DFT results

According to PBEsol, zinc-blende InP (space group F-43m) (-1.5% (001) biaxial strain, out-of-plane dimension fixed) has a strain energy Es of 5.447 meV atom⁻¹ and a mean biaxial stress (tension positive) of -2.365 GPa.

According to HSE06, Zn4GaPS4 (space group I-4) has a theoretical electronic band gap of 2.80 eV.

According to PET-OMAD-S (machine-learned potential), fluorite-type SrCl2 (space group Fm-3m) (at 0.5 GPa) has a mean atomic volume of 27.1 Å³ per atom. Experiment gives SrCl2 (Fm-3m) at ambient pressure a volume of 28.23 Å³/atom (diffraction).

According to PBEsol, Be2Pd2Sr (space group I4/mmm) has a theoretical density of 6.37 g cm⁻³ and an electronic density of states at the Fermi level N(EF) of 0.30 per eV per atom.

According to SCAN, NaCl-type AsSn (remark: doubtful) has an electronic density of states near the Fermi level (within about 0.4 eV) of 0.330 states/eV per atom.

According to crystal optics for second-harmonic generation (r²SCAN+rVV10's bands, shifted to HSE06's gap), HgK2Se4Sn (space group I-42m) has a short-wavelength phase-matching limit of the SHG output of 529 nm and a 10600 nm birefringence of 0.436.

At the MACE-MPA-0+D3(BJ) (machine-learned potential) level, a free-standing 2D crystal of MoTe4W (space group Cm) (4 layers thick) shows a cleavage energy of 0.56 J m⁻².

At the r²SCAN+rVV10 level, Cd4Se6Si (space group Cc) shows a net magnetic moment μ of 0.00 Bohr magnetons per atom.